Simulation summary

formula, symmetry, system, observed, functional, remark, result
HfCoAs, Pnma, holes, -, HSE06 + spin-orbit coupling, -, thermopower at 900 K for a doping level of 1e+18 cm⁻³ -49 uV/K; thermopower at 900 K for a doping level of 1e+19 cm⁻³ -48 uV/K; thermopower at 900 K for a doping level of 1e+20 cm⁻³ -39 uV/K; thermopower at 900 K for a doping level of 1e+21 cm⁻³ 52 uV/K
F as an interstitial at the interface of NiSi0.5Ge0.5(10-1) on Si0.5Ge0.5(111), -, 1.88×10¹⁴ per cm², -, HSE06, another sort of site lies lower; a lone dopant may differ; an idealized interface; the same calculation in r2SCAN failed its lab check, Schottky barrier height for electrons 0.78 eV; p-type Schottky barrier height 0.14 eV
rhombohedral SnMnMg2O6, R3, at a temperature of 600 K, -, r2SCAN+U, -, frequency ω at which the normalized cumulative κL of 100 nm grains reaches 50% 105 cm-1; frequency ω at which the normalized cumulative κL of 100 nm grains reaches 90% 305 cm-1
K6Na6WO6, R-3, -, -, r2SCAN, -, reflectance difference between polarizations at 633 nm 7 points; imaginary part of the interband dielectric function averaged over 800–2500 nm 8.6; spectrally averaged (700–1350 nm) volume-normalised absorption of a small nanosphere in water 28.2 μm² per μm³; spectrally averaged (400–700 nm) volume-normalised absorption of a small nanosphere in water 30.8 μm² per μm³
tetragonal Zn3NbHf4, P4/mmm, -, -, r2SCAN, -, DOS at EF 0.81 per eV per atom
(101)-oriented tetragonal PtPd3S4 surface, P4_2/m, "Pd termination above 2 S, from the bulk band edges", -, HSE06, -, surface EA 5.09 eV
hexagonal HfS, P6_3/mmc, -, -, r2SCAN, -, minimum Hf–S interatomic distance 2.61 Å
monoclinic InScNa2Se4, P2/m, -, -, r2SCAN, -, ⟨q_Bader⟩(Na) 0.86 e; ⟨q_Bader⟩(Sc) 1.84 e; ⟨q_Bader⟩(In) 1.29 e; ⟨q_Bader⟩(Se) -1.21 e
cubic CoNi2Si, F-43m, -, -, HSE06, -, calculated energy gap 0.00 eV
Mg2ZnCdTe4, I-4, -, -, PBEsol, -, reciprocal of the direction-averaged inverse hole effective mass 0.289 m0; G_Hill 14.36 GPa; polycrystalline Young's modulus (Hill) 38.52 GPa; elastic constant C11 52.46 GPa; elastic constant C12 34.30 GPa
trigonal In2Mg2LaBa, P-3m1, -, -, r2SCAN, -, EFG tensor eigenvalue Vzz for Ba -7.13 ×10²¹ V/m²; (Vxx − Vyy)/Vzz at the Ba site 0.00; magnitude of the Ba quadrupole coupling constant 40.7 MHz; highest ν_NQR(Ba) 20.3 MHz; EFG tensor eigenvalue Vzz for La 2.97 ×10²¹ V/m²; (Vxx − Vyy)/Vzz at the La site 0.00
rhombohedral AgK2Cs3Sb2, R-3m, -, -, MVS, -, calculated energy gap 2.07 eV
hexagonal SnAgTm, P-62m, -, -, r2SCAN, -, DOS at EF 0.13 per eV per atom
orthorhombic PdCa5, Pnma, -, -, r2SCAN, -, EFG tensor eigenvalue Vzz for Pd 3.98 ×10²¹ V/m²; (Vxx − Vyy)/Vzz at the Pd site 0.94; magnitude of the Pd quadrupole coupling constant 63.5 MHz; highest ν_NQR(Pd) 17.0 MHz
triclinic FeZn3Hg8Te12, P1, -, -, r2SCANh, -, volume per atom 32.8 Å³/atom
monoclinic InBiS, C2/m, -, -, HSE06 + spin-orbit coupling, -, largest principal hole effective mass 3.6 m0; hole density-of-states effective mass 0.69 m0; effective density of states in the valence band at room temperature 1.4e+19 per cm³
(11-24)-oriented hexagonal AuCuBa2Sb2 surface, P-6m2, AuCuBa2Sb2 termination above AuCuBa2Sb2, -, r2SCAN+rVV10, -, displacement of surface barium atoms away from the middle of the slab -0.04 Å; displacement of surface gold atoms away from the middle of the slab -0.34 Å; displacement of surface copper atoms away from the middle of the slab -0.59 Å
L12 Ir3Zr, Pm-3m, -, -, r2SCAN, -, mean αL (1000 K) 7.4 ppm/°C; mean αL (1300 K) 7.5 ppm/°C
(10-11)-oriented rhombohedral Hf2CN surface, R-3m, N termination above Hf, -, r2SCAN, -, work function Φ 4.36 eV
orthorhombic InCuPtPd, Pmmm, -, -, r2SCAN, -, volume per atom 15.3 Å³/atom
PtPdSi2, P21/m, -1% biaxial strain in the (100) plane, -, r2SCAN, -, mean density of states in a window of roughly ±0.2 eV centred on EF 0.233 states/eV per atom; total energy per atom referenced to zero strain 3.044 meV/atom; ⟨σ∥⟩ (tension positive) -3.052 GPa
Na2[B(OH)4]Cl, P4/nmm, electrons, -, HSE06 + spin-orbit coupling, -, (PF/τ)_max (300 K) 2.9 ×10¹⁰ W/(m K² s); (PF/τ)_max (600 K) 8.1 ×10¹⁰ W/(m K² s); (PF/τ)_max (900 K) 15 ×10¹⁰ W/(m K² s)
tetragonal ordered ZnTe0.25Se0.5S0.25, I-42m, -, -, GW (G0W0 from r2SCAN), -, calculated energy gap 2.65 eV
orthorhombic Al8SiCN4S2, Amm2, -, -, PET-OMat-S (machine-learned potential), -, volume per atom 14.1 Å³/atom
C8H8Br2N4O2Re, C2/c, -, -, r2SCAN+rVV10, -, volume per atom 12.7 Å³/atom
orthorhombic CdPb3S4, Pmm2, -, -, PET-OMat-S (machine-learned potential), without LO-TO splitting, maximum zone-center phonon frequency (no LO-TO splitting) 255 cm-1
monoclinic AlCuSrTe3, P2_1/m, -, -, r2SCAN+rVV10, -, magnitude of the Cu quadrupole coupling constant 8.81 MHz; highest ν_NQR(Cu) 4.65 MHz; EFG tensor eigenvalue Vzz for Al -1.37 ×10²¹ V/m²; (Vxx − Vyy)/Vzz at the Al site 0.20; magnitude of the Al quadrupole coupling constant 4.87 MHz; highest ν_NQR(Al) 1.45 MHz
monoclinic C19H13ClO2, P2_1, -, -, r2SCAN+rVV10, -, distance to the convex hull 237 meV/atom; cohesion energy 5.32 eV/atom; mass per unit volume 1.51 g/cm³
BiMnO3, Pnma, "Bi and Mn on each other's sites, charge: 0", -, r2SCAN+U, -, formation energy of a close antisite pair 1.92 eV
zinc-blende InP, F-43m, (110)-plane biaxial strain: -2.25%, "unstrained InP (zinc blende (B3), F-43m): highest zone-centre phonon = 306.9 cm⁻¹ (confocal micro-Raman)", r2SCAN, without LO-TO splitting, maximum zone-center phonon frequency (no LO-TO splitting) 310 cm-1
orthorhombic AuRbSe, Cmcm, "hydrogen interstitial (H_i), defect formation energy minimized over growth conditions", -, r2SCAN+rVV10 with HSE06 band edges, -, formation energy with the Fermi level at midgap 1.95 eV
tetragonal BiF4, I4/mmm, -, -, HSE06, -, calculated electronic band gap of a single layer 2.32 eV